crystal, space group, case, method, remark, result
monoclinic BeSrNaF5, "C2/c, #15", -, HSE06, -, calculated minimum direct band gap 8.57 eV; calculated band gap with SOC 8.57 eV
CsScP2Se3S4, C2, -, r2SCAN+rVV10, -, energy above hull (E_hull) 1 meV atom⁻¹; atomization energy per atom 3.88 eV/atom; density ρ 3.31 g cm⁻³
orthorhombic C6H7ClO4S, "P2_12_12_1, #19", -, r2SCAN+rVV10 shifted to the HSE06 gap, -, optical absorption edge at 1 μm⁻¹ (direct transitions only) 5.56 eV; calculated absorption onset energy minus bandgap 0.11 eV; optical absorption edge at 10 μm⁻¹ (direct transitions only) 5.66 eV; α at 589 nm (direct transitions only) 0.00 per μm; ideal solar cell efficiency for a 0.5 μm thick absorber with direct absorption only 0.0 %
orthorhombic ZnPt3Sr3, "Cmcm, #63", -, r²SCAN, -, electronic density of states N(EF) with SO coupling 0.41 per eV per atom
Ba4SrH4(CN2)3, P4/mbm, -, "an estimate of Ce³⁺'s light (PBEsol ΔSCF and a learned potential's force constants, scaled to measurement)", -, "estimated Eem (Ce³⁺, 5d→4f) 1.26 eV"
tetragonal MoWAc2N6, "P4mm, #99", -, HSE06, -, calculated band gap 0.00 eV
orthorhombic TiSi3O8, "Cmmm, #65", -, GGA-PBEsol, -, lowest ω_opt(Γ) (< 0 if imaginary) 136.3 cm⁻¹; directionally averaged lattice thermal conductivity κL at 300 K 23.62 W/(m K); average lattice thermal conductivity of the isotopically pure crystal at 300 K 23.84 W/(m K)
orthorhombic SnZn3Sr2, "Fmmm, #69", -, r²SCAN, -, D(EF) 0.52 per eV per atom
NiTiVS4, Cm, -, r²SCAN, -, nickel electric field gradient (Vzz) -2.66 ×10²¹ V/m²; η of the EFG at Ni 0.88; Ni NQCC (absolute value) 10.4 MHz; Ni NQR frequency ν_NQR (highest line) 5.84 MHz; titanium electric field gradient (Vzz) -1.98 ×10²¹ V/m²; η of the EFG at Ti 0.40
glassy Fe44Co17Si14P25, -, -, r²SCAN, a learned potential made the glass, density ρ 6.60 g cm⁻³
monoclinic Cs2RbCoC6N6, "P2_1/c, #14", -, r²SCAN, -, distance between the nearest carbon and nitrogen atoms 1.16 Å; distance between the nearest cobalt and carbon atoms 1.87 Å; distance between the nearest rubidium and nitrogen atoms 2.96 Å; distance between the nearest cesium and nitrogen atoms 3.22 Å
tetragonal In4BiSe3, "I4/mmm, #139", -, r2SCAN+rVV10, -, bulk modulus B 58 GPa
AlAs, -, v_As–O_As center, HSE06, the host may rearrange around O_As–v_As(0); the host may rearrange around O_As–v_As(-1); O_As–v_As can rearrange into a lower defect, (0/1-) acceptor level above the valence band 1.54 eV; (0/1-) acceptor level below the conduction band 0.55 eV
monoclinic NpU2Tl3Se6, "C2/m, #12", -, r2SCAN+rVV10, -, conduction-band effective mass 0.47 m₀
Gd3Bi2O8, Cm, -, r²SCAN, -, C46 -25.7 GPa
orthorhombic CuCe2KSe4, "Cmcm, #63", -, r2SCAN+rVV10, -, potassium electric field gradient (Vzz) 0.58 ×10²¹ V/m²; η of the EFG at K 0.15; K NQCC (absolute value) 0.852 MHz; K NQR frequency ν_NQR (highest line) 0.428 MHz; copper electric field gradient (Vzz) 1.81 ×10²¹ V/m²; η of the EFG at Cu 0.98
KBaGd2ONI4, C2/m, -, r2SCAN+rVV10, -, density ρ 5.29 g cm⁻³; ΔE vs. competing phases 94 meV atom⁻¹; atomization energy per atom 4.65 eV/atom
monoclinic C8H6Te2, "P2_1/c, #14", -, HSE06+D3, -, calculated band gap 2.81 eV
InGaB2P3Sb, Cm, -, GGA-PBEsol, -, calculated band gap 0.00 eV
tetragonal Ga2In5, "P4/mbm, #127", -, r²SCAN, -, "absorption cross section per particle volume (C_abs/V) for a small sphere immersed in water, 400 to 700 nm 3.0 μm²/μm³; absorption cross section per particle volume (C_abs/V) for a small sphere immersed in water, 700 to 1350 nm 0.79 μm²/μm³"
triclinic C14H30N8O4Pt, "P-1, #2", -, r2SCAN+rVV10, -, energy above hull (E_hull) 138 meV atom⁻¹; atomization energy per atom 4.39 eV/atom; density ρ 2.10 g cm⁻³; E_form (SOC) -0.283 eV/atom
hexagonal ZnTe, "P6_3mc, #186", "Zn_Te defect, site 2b at 1/3 2/3 0.22", r2SCAN+rVV10 with HSE06 band edges, -, number of unpaired electrons (q = +2) 0.00; number of unpaired electrons (q = +1) 1; number of unpaired electrons (q = 0) 0.00; number of unpaired electrons (q = -1) 1; number of unpaired electrons (q = -2) 0.00
monoclinic ScYSrTe4, "P2/m, #10", -, HSE06, -, alloy formation enthalpy from the P2/m parent compounds SrY2Te4 and SrSc2Te4 1.888 meV atom⁻¹; hole effective mass (harmonic mean over directions) 0.333 m₀
tetragonal UOBr3, "P4_2/mnm, #136", at 300 K, r2SCAN+rVV10, -, median mean free path Λ of thermal energy carriers 10 nm; median speed of heat-carrying phonons 4.3 km/s; thermal-conductivity-weighted median phonon lifetime 1.9 ps